DFT results

Ba2UCuO6 (space group I4/mmm) by CAM-B3LYP → volume 15.1 Å3/atom
Cs2Er2NpS6 (space group No. 12) by r²SCAN+rVV10 → volume 30.5 Å3/atom
Cu7Pb (space group No. 139) by MACE-MPA-0 (machine-learned potential) → volume 13.7 Å3/atom
C6H13Cl2Fe2NO11 (space group No. 9) by r²SCAN+U+rVV10 → volume 11.1 Å3/atom; vs measured: volume 11.45 Å³/atom (100 K, diffraction)
La6Ge3SeS2 (space group No. 12) by r²SCAN+rVV10 → volume 28.7 Å3/atom
Ga2B2N3Sb (space group No. 160) by r²SCAN+rVV10 → volume 11.6 Å3/atom
Tm2MgSe4 spinel by r²SCAN+rVV10 → volume 26.9 Å3/atom
Ca3AlGa2Si2NbO14 (space group No. 5), ε_[100] = +0.5%, uniaxial by GGA-PBEsol → volume 12.1 Å3/atom
C3H12GaN (space group No. 160), at p = 6 GPa by BEEF-vdW → volume 7.6 Å3/atom; vs measured: C3H12GaN (R3m) at ambient pressure: volume 9.78 Å³/atom (150 K, diffraction)
Li8OBr3Cl3 (space group R-3m) by r2SCAN meta-GGA → volume 18.3 Å3/atom
Ba2MoWO8 (space group No. 82), (1+1) SL by GGA-PBEsol → volume 16.5 Å3/atom
YSeH (space group P63/mmc) by PET-OMat-S (machine-learned potential) → volume 16.8 Å3/atom
K2TlAgBr4 (space group No. 63) by r²SCAN+rVV10 → volume 33.3 Å3/atom
Ti7Ta5C9 (space group Cm) by r2SCAN meta-GGA → volume 11.7 Å3/atom
eta-Cu2In by r2SCAN meta-GGA → volume 14.9 Å3/atom
Ni6AlAs (space group No. 123) by r2SCAN meta-GGA → volume 11.0 Å3/atom
CaAgTeI (space group No. 166) by vdW-DF3-opt1 → volume 31.6 Å3/atom
Er4BSe3 (space group No. 65) by r2SCAN meta-GGA → volume 22.1 Å3/atom
RbNaVI6 (space group P312) by r²SCAN+U+rVV10 → volume 42.2 Å3/atom
Zr8Hg5C6 (space group No. 10) by r2SCAN meta-GGA → volume 17.4 Å3/atom
Sr2TaMoO6 (space group No. 87) by r²SCAN+U → volume 13.1 Å3/atom
InSnCu2 (space group No. 164), P-3m1-ordered, unlike-pair fraction 75% by r2SCAN meta-GGA → volume 18.5 Å3/atom
CdZn4S2Te3 (space group No. 160), +1.6% (10-10) biaxial strain by GGA-PBEsol → volume 25.9 Å3/atom
La6Ru2PtCl3 (space group No. 12) by r²SCAN+rVV10 → volume 27.8 Å3/atom